Calculated properties

GGA-PBEsol gives triclinic CsCl<sub>2</sub> in P-1, #2 an a-axis length of 4.707 Å, a cell length b of 4.707 Å and a lattice parameter c of 10.72 Å.
r²SCAN predicts that NbV2CrN4 in Cmmm has an a-axis length of 5.941 Å, a cell length b of 8.571 Å, a lattice parameter c of 3.003 Å, a crystallographic density D<sub>x</sub> of 6.576 g cm⁻³ and a nearest-neighbor distance averaged over all atoms of 2.097 Å.
GGA-PBEsol predicts that an Al substitutional on Co (site 6 of 7) in trigonal Co<sub>7</sub>Pd<sub>2</sub>Ni<sub>5</sub> in P3m1, #156 (4.76% Al doping) has an a-axis length of 2.521 Å, a lattice parameter c of 28.42 Å, a mean distance between the dopant and its 12 nearest neighbours of 2.504 Å and a change in average atomic volume of 0.422 %.
HSE gives alpha-Al<sub>4</sub>SiC<sub>4</sub> ([1-100] axis strained uniaxially by +1%) an a-axis length of 3.293 Å, a lattice parameter c of 21.65 Å, a crystallographic density D<sub>x</sub> of 3.027 g cm⁻³, a nearest-neighbor distance averaged over all atoms of 1.935 Å, a smallest first-neighbour distance of aluminum of 1.907 Å and a maximum first-shell bond length around aluminum of 2.166 Å. When unstrained Al4SiC4 (hexagonal, P63mc) is measured, the density is 3.03 g/cm³. When unstrained Al4SiC4 (hexagonal, Al/Si disordered on 2a sites, P63mc) is measured, a = 3.275, c = 21.708 Å (300 K, neutron powder diffraction).
HSE predicts that scheelite-type ZrSiO<sub>4</sub> has an a-axis length of 4.731 Å, a lattice parameter c of 10.49 Å, a crystallographic density D<sub>x</sub> of 5.188 g cm⁻³, a nearest-neighbor distance averaged over all atoms of 1.731 Å, a smallest first-neighbour distance of oxygen of 1.648 Å and a maximum first-shell bond length around oxygen of 1.648 Å. Experiment gives it a = 4.776, c = 10.62 Å (diffraction) and a density of 5.16 g/cm³ (reidite, scheelite type).
r²SCAN gives a Cd substitutional on Nb (site 2 of 2) in monoclinic NbTe<sub>2</sub> (1 out of 9) an a-axis length of 14.99 Å, a cell length b of 3.767 Å, a lattice parameter c of 9.460 Å, a mean distance between the dopant and its 6 nearest neighbours of 2.929 Å and a change in average atomic volume of 1.174 %.
HSE predicts that orthorhombic SnGe<sub>2</sub>SiO<sub>8</sub> in Immm, #71 has an a-axis length of 5.798 Å, a cell length b of 6.234 Å, a lattice parameter c of 6.368 Å, a crystallographic density D<sub>x</sub> of 6.060 g cm⁻³ and a nearest-neighbor distance averaged over all atoms of 1.839 Å.
r²SCAN predicts that monoclinic ZnN<sub>6</sub> in C2, #5 ([100] axis strained uniaxially by +3%) has an a-axis length of 11.29 Å, a cell length b of 5.535 Å, a lattice parameter c of 7.050 Å, a crystallographic density D<sub>x</sub> of 2.502 g cm⁻³, a nearest-neighbor distance averaged over all atoms of 1.279 Å and a smallest first-neighbour distance of nitrogen of 1.133 Å.
r²SCAN predicts that Heusler MnCo<sub>2</sub>Si in Fm-3m, #225 has an a-axis length of 5.584 Å, a crystallographic density D<sub>x</sub> of 7.663 g cm⁻³, a nearest-neighbor distance averaged over all atoms of 2.418 Å, a smallest first-neighbour distance of cobalt of 2.418 Å and a maximum first-shell bond length around cobalt of 2.418 Å. In experiments on it, a = 5.645 Å (Heusler).
r²SCAN gives tetragonal CaPd<sub>2</sub>Ag<sub>4</sub> in I4/mmm, #139 an a-axis length of 6.916 Å, a lattice parameter c of 5.413 Å, a crystallographic density D<sub>x</sub> of 8.779 g cm⁻³ and a nearest-neighbor distance averaged over all atoms of 2.766 Å.
r²SCAN gives Sc6SnGeS4 in C2/m (+1% uniaxial strain along [010]) an a-axis length of 20.06 Å, a cell length b of 3.767 Å, a lattice parameter c of 6.560 Å, a crystallographic density D<sub>x</sub> of 4.175 g cm⁻³, a nearest-neighbor distance averaged over all atoms of 2.646 Å and a smallest first-neighbour distance of germanium of 2.711 Å.
r²SCAN predicts that orthorhombic LaPdInGa<sub>2</sub> in Imm2, #44 (biaxially strained by +3% in the (100) plane) has an a-axis length of 4.264 Å, a cell length b of 4.621 Å, a lattice parameter c of 11.36 Å, a crystallographic density D<sub>x</sub> of 7.415 g cm⁻³, a nearest-neighbor distance averaged over all atoms of 2.695 Å and a smallest first-neighbour distance of indium of 2.687 Å.
HSE gives monoclinic PbCd<sub>2</sub>ZnSe<sub>4</sub> in Pm, #6 an a-axis length of 7.443 Å, a cell length b of 4.264 Å, a lattice parameter c of 7.361 Å, a crystallographic density D<sub>x</sub> of 5.818 g cm⁻³, a nearest-neighbor distance averaged over all atoms of 2.595 Å and a β (conventional cell) of 96.48 degrees.
rVV10 gives cubic Cu<sub>2</sub>MnIn in Fm-3m, #225 an a-axis length of 6.223 Å. As measured, it has a = 6.187 Å (Cu2MnAl type).
r²SCAN+rVV10 predicts that triclinic MoN<sub>2</sub>F<sub>4</sub> in P-1, #2 (at 1 GPa) has an a-axis length of 3.255 Å, a cell length b of 4.371 Å, a lattice parameter c of 7.286 Å, a crystallographic density D<sub>x</sub> of 3.232 g cm⁻³, a nearest-neighbor distance averaged over all atoms of 1.685 Å and a smallest first-neighbour distance of nitrogen of 1.093 Å.
PBE+D3 predicts that orthorhombic NaGe<sub>3</sub>P<sub>3</sub> in Pmc2<sub>1</sub>, #26 has an a-axis length of 3.621 Å, a cell length b of 8.215 Å and a lattice parameter c of 10.262 Å. In experiments on it, a = 3.628, b = 8.407, c = 10.332 Å (93 K, diffraction, on the paper's own axes).
r²SCAN gives tetragonal V<sub>3</sub>PdCu in I4mm, #107 an a-axis length of 3.022 Å, a lattice parameter c of 14.48 Å, a crystallographic density D<sub>x</sub> of 8.107 g cm⁻³, a nearest-neighbor distance averaged over all atoms of 2.566 Å, a smallest first-neighbour distance of vanadium of 2.542 Å and a maximum first-shell bond length around vanadium of 3.029 Å.
r²SCAN gives a B substitutional on C (site 5 of 6) in trigonal TiMo<sub>3</sub>Si<sub>2</sub>C<sub>6</sub> in P3m1, #156 (1 out of 24) an a-axis length of 3.167 Å, a lattice parameter c of 16.62 Å, a mean distance between the dopant and its 4 nearest neighbours of 2.093 Å and a change in average atomic volume of 0.352 %.
r²SCAN predicts that cubic HfCo<sub>2</sub>In in Fm-3m, #225 has an a-axis length of 6.212 Å, a crystallographic density D<sub>x</sub> of 11.39 g cm⁻³ and a nearest-neighbor distance averaged over all atoms of 2.690 Å.
r²SCAN predicts that orthorhombic MnFe<sub>3</sub>Ni<sub>8</sub> in Fmmm, #69 has an a-axis length of 5.067 Å, a cell length b of 6.927 Å, a lattice parameter c of 15.24 Å, a crystallographic density D<sub>x</sub> of 8.592 g cm⁻³, a nearest-neighbor distance averaged over all atoms of 2.465 Å and a Mn–neighbour distance averaged over the 12 closest atoms of 2.537 Å.
r²SCAN0 predicts that Ni3(BO3)2 in Pnnm has an a-axis length of 4.442 Å, a cell length b of 5.374 Å and a lattice parameter c of 8.263 Å. Experimentally, it has a = 4.459, b = 5.396, c = 8.297 Å (diffraction, on the paper's own axes).
r²SCAN gives NaIn2GaI4 in P2/m (+1.5% uniaxial strain along [001]) an a-axis length of 8.157 Å, a cell length b of 4.718 Å, a lattice parameter c of 8.520 Å, a crystallographic density D<sub>x</sub> of 4.444 g cm⁻³, a nearest-neighbor distance averaged over all atoms of 3.329 Å and a smallest first-neighbour distance of indium of 3.465 Å.
rev-vdW-DF2 gives chalcopyrite CuGaTe<sub>2</sub> in I-42d, #122 an a-axis length of 6.058 Å and a lattice parameter c of 12.096 Å. In the lab, it shows a = 5.99 Å (298 K).
r²SCAN predicts that LaZn4 in Cmcm has an a-axis length of 6.287 Å, a cell length b of 10.20 Å, a lattice parameter c of 6.035 Å, a crystallographic density D<sub>x</sub> of 6.874 g cm⁻³, a nearest-neighbor distance averaged over all atoms of 2.657 Å and a Zn–neighbour distance averaged over the 5 closest atoms of 2.567 Å. Experimentally, it has a = 6.34, b = 10.312, c = 6.122 Å (296 K, diffraction, on the paper's own axes).
rev-vdW-DF2 gives α-Dy<sub>2</sub>S<sub>3</sub> an a-axis length of 7.248 Å, a cell length b of 3.864 Å and a lattice parameter c of 15.088 Å. When Dy2S3 (Pnma) is measured, a = 10.609, b = 3.864, c = 10.429 Å (diffraction, on the paper's own axes).
r²SCAN+D3(BJ) predicts that trigonal Ga<sub>5</sub>Al<sub>3</sub>TeSe<sub>7</sub> in P3m1, #156 (biaxially strained by -1.5% in the (0001) plane) has an a-axis length of 3.735 Å, a lattice parameter c of 32.90 Å, a crystallographic density D<sub>x</sub> of 4.638 g cm⁻³, a nearest-neighbor distance averaged over all atoms of 2.450 Å, a smallest first-neighbour distance of selenium of 2.438 Å and a maximum first-shell bond length around selenium of 2.450 Å.
revPBE gives D03-ordered Fe<sub>3</sub>Al an a-axis length of 5.783 Å. When Fe3Al (Fm-3m) is measured, a = 5.792 Å (BiF3 type (D03)).
r²SCAN+D3(BJ) gives orthorhombic AgHS in Aem2, #39 an a-axis length of 5.604 Å, a cell length b of 6.462 Å, a lattice parameter c of 5.992 Å, a crystallographic density D<sub>x</sub> of 4.314 g cm⁻³ and a nearest-neighbor distance averaged over all atoms of 1.691 Å.
r²SCAN+rVV10 predicts that trigonal SiBi<sub>4</sub>Te<sub>7</sub> in P-3m1, #164 (at 4 GPa) has an a-axis length of 4.241 Å, a lattice parameter c of 23.36 Å, a crystallographic density D<sub>x</sub> of 8.019 g cm⁻³, a nearest-neighbor distance averaged over all atoms of 2.998 Å, a smallest first-neighbour distance of silicon of 2.882 Å and a maximum first-shell bond length around silicon of 2.882 Å.
r²SCAN predicts that Cu3Ti-type Cu<sub>3</sub>Sn ([010] axis strained uniaxially by +1.2%) has an a-axis length of 4.266 Å, a cell length b of 5.539 Å, a lattice parameter c of 4.779 Å, a crystallographic density D<sub>x</sub> of 9.097 g cm⁻³, a nearest-neighbor distance averaged over all atoms of 2.615 Å and a smallest first-neighbour distance of copper of 2.585 Å. In experiments on Cu3Sn (Pmmn), a = 4.32, b = 5.49, c = 4.74 Å (diffraction, on the paper's own axes). In experiments on unstrained Cu3Sn (orthorhombic Cu3Ti type, Pmmn), the density is 8.9 g/cm³.
r²SCAN predicts that K3NaS4O10 in Pm has an a-axis length of 6.821 Å, a cell length b of 5.983 Å, a lattice parameter c of 7.389 Å, a crystallographic density D<sub>x</sub> of 2.414 g cm⁻³, a nearest-neighbor distance averaged over all atoms of 1.747 Å and a β (conventional cell) of 102.2 degrees.
r²SCAN predicts that dolerophanite (Cu<sub>2</sub>O(SO<sub>4</sub>)) has an a-axis length of 9.352 Å, a cell length b of 6.302 Å, a lattice parameter c of 7.670 Å and a beta of 122.55 degrees. Experimentally, it has a = 9.355, b = 6.312, c = 7.628 Å (monoclinic dolerophanite, C2/m setting, x-ray diffraction, on the paper's own axes).